Calculated properties

formula	symmetry	system	theory	remark	result	experiment
half-Heusler TiNiGe	F-43m	-	r2SCAN+rVV10	-	D<sub>calc</sub> 6.76 g/cc; formation energy ΔE<sub>cp</sub> relative to the most competing phases -129 meV atom⁻¹; atomisation energy per atom 5.39 eV atom⁻¹	TiNiGe (NiTiSi type, Pnma): density = 7.11 g/cm³ (293 K, X-ray density, X-ray diffraction)
1T-SnSe2	P-3m1	interstitial H	r2SCAN+rVV10 with HSE06 band edges	-	charge-state transition level (0/+1) referenced to the VBM 1.28 eV; charge-state transition level (0/+1) under the CBM 0.02 eV	-
Sr<sub>2</sub>CuCrO<sub>3</sub>S	P4/nmm	-	HSEsol	-	calculated electronic band gap 2.96 eV	-
Rh<sub>2</sub>AuSn<sub>4</sub>	R-3m	-	r²SCAN	-	elastic constant C<sub>11</sub> 154 GPa; elastic constant C<sub>12</sub> 99.8 GPa; elastic constant C<sub>13</sub> 76.7 GPa; elastic constant C<sub>33</sub> 204 GPa; elastic constant C<sub>44</sub> 44.3 GPa; elastic constant C<sub>14</sub> -2.3 GPa	-
ScZrCu<sub>6</sub>	Pmm2	-	r²SCAN	-	shear modulus of elasticity 39.5 GPa; Young's modulus (Y) 108 GPa; Poisson's ratio 0.36; D<sub>calc</sub> 7.65 g/cc; hydrostatic bulk modulus 132 GPa; elastic anisotropy (universal index) 0.45	-
low-cristobalite gallium phosphate	-	-	r2SCAN shifted to the HSE06 gap	-	RI at 589 nm (along a) 1.56; refractive index n along [010] at λ = 589 nm 1.55; refractive index along the c axis at 589 nm 1.57	GaPO4 (P3121): refractive index = 1.599 (single crystal, in the basal plane), refractive index = 1.611 (single crystal, along c)
MgZn<sub>2</sub>S<sub>3</sub>	Cmc2<sub>1</sub>	-	HSE	-	calculated electronic band gap 3.83 eV	-
CaRuSn2	Cmcm	119Sn Mössbauer spectrum	r²SCAN	-	isomeric shift of Sn referred to CaSnO<sub>3</sub> or SnO<sub>2</sub> 1.81 mm/s; Sn quadrupole splitting -1.38 mm/s; V<sub>zz</sub>(Sn) 16.6 ×10²¹ V/m²; (V<sub>xx</sub> − V<sub>yy</sub>)/V<sub>zz</sub> at the Sn site 0.17	-
amorphous Si53B38Zn9 oxide	-	-	r²SCAN	a learned potential made the glass	static dielectric constant 4.460	-
Sc<sub>2</sub>AgIn	Fm-3m	-	r²SCAN	-	CIE 1976 lightness 73; color coordinate a* 1; CIELAB b* 7; colour coordinate C* (CIELAB) 7	-
TaVSi<sub>2</sub>As<sub>2</sub>	P4mm	(110)-plane biaxial strain: +2.4%	r²SCAN	-	lattice constant a 3.474 angstrom; unit cell dimension c 7.853 angstrom; D<sub>calc</sub> 7.676 g/cc; mean nearest-neighbor separation 2.556 angstrom; minimum distance from V to its nearest neighbors 2.578 angstrom; first-shell V bond distance (max.) 2.794 angstrom	-
Ga<sub>3</sub>B<sub>5</sub>N<sub>4</sub>As<sub>4</sub>	Cm	neutral vacancy on the N sublattice (site 1 of 4), pure-element reservoirs, 32-atom supercell	rev-vdW-DF2	doubtful: it includes the strain energy of another functional's geometry	defect formation enthalpy ΔH<sub>f</sub> 1.95 eV	-
BaPrAlSe4	P21/m	-	HSE	4f levels left out	calculated electronic band gap 1.98 eV	-
VCo<sub>3</sub>	P6<sub>3</sub>/mmc	-	r²SCAN	-	ρ × λ (worst axis) 18.0 ×10⁻¹⁶ Ω m²; transport spin polarization P<sub>t</sub> -46 %	-
Cu<sub>6</sub>As<sub>2</sub>O<sub>6</sub>SeS	R3	-	r²SCAN	-	formation energy from the elements -0.37 eV atom⁻¹	-
La<sub>2</sub>Ag<sub>3</sub>AuGa<sub>4</sub>	P-4m2	-	r²SCAN	-	density of states at the Fermi level 0.59 per eV per atom	-
LaRuIrGa<sub>2</sub>	I-4m2	-	r²SCAN	-	shear modulus of elasticity 44.6 GPa; Young's modulus (Y) 119 GPa; Poisson's ratio 0.34; D<sub>calc</sub> 10.1 g/cc; hydrostatic bulk modulus 122 GPa; elastic anisotropy (universal index) 0.44	-
strontium aluminate (SrAl<sub>2</sub>O<sub>4</sub>)	Ama2	-	r²SCAN	-	formation energy from the elements -3.31 eV atom⁻¹	SrAl2O4 (α, P21): formation enthalpy = -2338.9 kJ/mol, or -3.463 eV/atom (298 K)
hexagonal indium nitride	-	-	GGA-PBEsol	-	formation energy from the elements -0.01 eV atom⁻¹	formation enthalpy = -4.8 kcal/mol (298 K)
YAg2In	Fm-3m	-	r²SCAN	-	400–700 nm absorption cross section per volume of a sphere in water in the small-particle limit 19 μm²/μm³; 700–1350 nm absorption cross section per volume of a sphere in water in the small-particle limit 6.1 μm²/μm³	-
CrCdO<sub>6</sub>I	P-31c	-	PBEsol+DMFT	-	maximum long-time d-shell magnetic moment in the paramagnetic phase 2.911 Bohr magnetons; largest instantaneous d-shell magnetic moment 3.064 Bohr magnetons	-
LaRe<sub>2</sub>Si<sub>2</sub>	Imma	-	r²SCAN	-	400–700 nm absorption cross section per volume of a sphere in water in the small-particle limit 8.2 μm²/μm³; 700–1350 nm absorption cross section per volume of a sphere in water in the small-particle limit 3.4 μm²/μm³	-
Ga<sub>2</sub>SeS	R3m	-	r2SCAN+rVV10	-	formation energy from the elements -0.71 eV atom⁻¹	-
corundum-structured In<sub>2</sub>O<sub>3</sub>(0001) covered by Ir(001)	-	-	r2SCAN+rVV10	this method failed a lab check: a work of adhesion's change between two substrates	reversible work per unit area to separate the interface into two free surfaces 1.70 J m⁻²; W<sub>ad</sub> (capped at 2γ_metal) 1.70 J m⁻²; wetting angle 121 °	-